DFT results

rhombohedral lithium hydride (LiH) in R3m, rhombohedral by HSE06 => atomic volume 8.1 Å³/atom [experimental value: LiH (Fm-3m): volume 8.45 Å³/atom (diffraction)]
Lu3PdNi2 in P4/mmm by r2SCAN+rVV10 => atomic volume 18.1 Å³/atom
orthorhombic Co-Rh-Ni-Mg compound Co$_2$RhNi$_3$Mg$_6$ in Immm, orthorhombic by PET-MAD-S 1.6 (machine-learned potential) => atomic volume 13.6 Å³/atom
tetragonal Co-Ni-Al compound Co$_7$Ni$_2$Al in P4/mmm, tetragonal by r²SCAN => atomic volume 11.1 Å³/atom
CeTcSi in Pnma by r²SCAN => atomic volume 18.3 Å³/atom
olivine-type Mg$_2$GeSe$_4$ by r2SCAN+rVV10 => atomic volume 23.6 Å³/atom
LuRe3B2 in P6/mmm by r²SCAN => atomic volume 13.6 Å³/atom
hexagonal TaTiCAs in P6$_3$mc, hexagonal by r²SCAN => atomic volume 13.7 Å³/atom
tetragonal Ti-Rh-Ir-Al compound TiRhIr$_2$Al$_8$ in P4/mmm, tetragonal by optB88-vdW => atomic volume 18.3 Å³/atom
Cd$_{0.861}$Pb$_{0.139}$Se in P6$_3$mc, hexagonal, random-alloy phase by r2SCAN+rVV10 => atomic volume 29.4 Å³/atom
orthorhombic Mg-Ni-Rh compound Mg$_4$NiRh in Cmmm, orthorhombic, -1% biaxial strain in the (010) plane by PET-OMat-S (machine-learned potential) => atomic volume 16.8 Å³/atom
hexagonal zirconium bromide (ZrBr$_2$) in P6$_3$/mmc, hexagonal by HSE06+D3 => atomic volume 23.4 Å³/atom